First-principles data

formula; space group; case; theory; remark; result; measured
trigonal CdZnSe2; P3m1; -; PBEsol; -; "elastic constant C33 105.0 GPa; elastic constant C44 16.70 GPa; Poisson's ratio (Hill average) 0.344; longitudinal speed of sound in a polycrystal 3.859 km/s; transverse speed of sound in a polycrystal 1.883 km/s; elastic Debye temperature 214.6 K"; -
cubic Ta3Ga; Pm-3n; NM calculation; r²SCAN; -; volume 17.2 Å³ per atom; -
monoclinic NaAlV2O7; P2_1/c; -; r²SCAN; -; net magnetic moment 0.00 μB per atom; -
tetragonal PbTiO3; P4mm; at 8 GPa; PBEsol; -; volume 11.7 Å³ per atom; PbTiO3 (P4mm) at ambient pressure: volume = 12.62 Å³/atom (298 K, diffraction)
Ba5Ac2Nb16O40; P2/m; no spin; r²SCAN; -; formation energy -3.01 eV per atom; -
hexagonal NaNO3; P-62c; -; HSE06; -; calculated least direct gap 4.93 eV; -
chalcopyrite CuFeS2; -; -; PBE; -; formation energy -0.38 eV per atom; formation enthalpy = -194.9 kJ/mol (chalcopyrite, 298.15 K)
trigonal TiSiC2; P3m1; -; PBEsol; without LO-TO splitting; highest zone-center phonon frequency 721 cm⁻¹; -
rock-salt PbSe; -; -; PBEsol; -; volume 28.4 Å³ per atom; volume = 28.67 Å³/atom (298 K, diffraction)
tetragonal ZrTi2HfN4; P4mm; using the ZrTi2NbN4 cell parameters; PBEsol; -; resistivity at 300 K 20.4 μΩ cm; -
IrPb; P6/mmm; -; r²SCAN; -; volume 21.4 Å³ per atom; IrPb (P63/mmc): volume = 19.21 Å³/atom (diffraction)
rhombohedral Al4C3; R-3m; uniaxially strained by +2.25% along [0001]; PBEsol; -; mean transverse strain -0.251 %; -
zircon-type TbCrO4; -; bands: r2scan; constrained RPA (on r2SCAN's bands without spin); -; "repulsion U in the frontier d bands by constrained RPA 3.8 eV; Hund's coupling J in the frontier d bands by constrained RPA 0.39 eV; ratio U/W of the frontier d bands by constrained RPA 3.57; ratio of the cost of moving an electron between two ions to its orbitals' spread by hopping 4.02"; -
InGaSeTe; -; 2D sheet; PBE0@PBE; -; "calculated widest gap near the Fermi level 1.973 eV; calculated gap between filled and empty levels 1.973 eV"; -
tetragonal CaCrCl4; I4/mcm; -; r2SCAN+rVV10; -; "density 2.78 g/cm³; energy above competing phases 33 meV/atom; cohesive energy 3.96 eV/atom"; -
cubic VO; Pm-3m; -; PBE; -; volume 10.0 Å³ per atom; VO (Fm-3m): volume = 8.74 Å³/atom (diffraction)